cubic In$_2$O (space group Pn-3m, cubic) by DFT (LDA) → lowest optical phonon frequency at Γ (imaginary shown as negative) -94.09 cm^-1
cubic Ta$_6$AuSn (space group Pm-3, cubic) by DFT (PBE) → volume per atom 18 Å³ per atom
HClO (space group P212121) by r²SCAN+D4 → density 1.54 g/cc, energy above the lowest-energy combination of other phases 174 meV atom⁻¹
zinc-blende InP, (001)-plane biaxial strain: +1.5%, cell clamped out of plane by DFT (PBE) → calculated band gap 0.5 eV; vs experiment: unstrained InP (zinc blende, F-43m): band gap = 1.34 eV (300 K)
orthorhombic BaCdSb$_2$ (space group Imm2, orthorhombic) by HSE06+D3 → volume per atom 30 Å³ per atom
tetragonal KNaBaH$_4$ (space group I4mm, tetragonal) by hybrid DFT (HSE06) → calculated band gap 4.2 eV
wurtzite ZnSe by LAK → formation enthalpy -0.9 eV/atom; vs experiment: ZnSe (F-43m): formation enthalpy = -163 kJ/mol (298 K)
orthorhombic LiSn$_2$Se$_3$ (space group Cmcm, orthorhombic) by r²SCAN with the coupling to phonons → Sommerfeld constant γ from r2SCAN 9.57 mJ/(mol K²)
cubic HfNiGe (space group F-43m, cubic) by DFT (PBEsol) → volume per atom 16 Å³ per atom
trigonal Tl$_2$Co$_3$O$_3$(SO$_4$)$_2$ (space group P321, trigonal) by DFT (r2SCAN) → formation enthalpy -1.3 eV/atom
wurtzite BP (space group P63mc), at 4 GPa by PET-OMAD-S (machine-learned potential) → C$_{44}$ 119.8 GPa, Poisson's ratio (Hill) 0.193, polycrystalline longitudinal sound velocity 10.92 km/s, polycrystalline shear wave velocity 6.738 km/s, Debye characteristic temperature from elastic data 986.4 K; vs experiment: BP (F-43m) at ambient pressure: Poisson's ratio = 0.15 (polycrystal, derived from nanoindentation modulus and X-ray bulk modulus), Debye temperature = 985 K
cubic MgFeCr$_4$O$_8$ (space group F-43m, cubic) by r²SCAN+U → magnetic moment 0.1 μ_B/atom
cubic IrSeI (space group F-43m, cubic), start: r²SCAN by G0W0 from r²SCAN → smallest direct energy gap from single-shot GW with r²SCAN orbitals and eigenvalues 1.80 eV, difference between the direct and fundamental band gaps (G0W0 from r2SCAN) 0.00 eV
cubic RhAl$_2$ (space group Fm-3m, cubic), at the lattice parameters of PtAl$_2$ by DFT (r2SCAN) → calculated band gap 0.0 eV
tetragonal MoSiC$_2$ (space group P-4m2, tetragonal) by PET-OMAD-S (machine-learned potential) → lowest optical phonon frequency at Γ (imaginary shown as negative) 79.59 cm^-1
GdC2 (space group I4/mmm) by DFT (r2SCAN) → calculated band gap 0.0 eV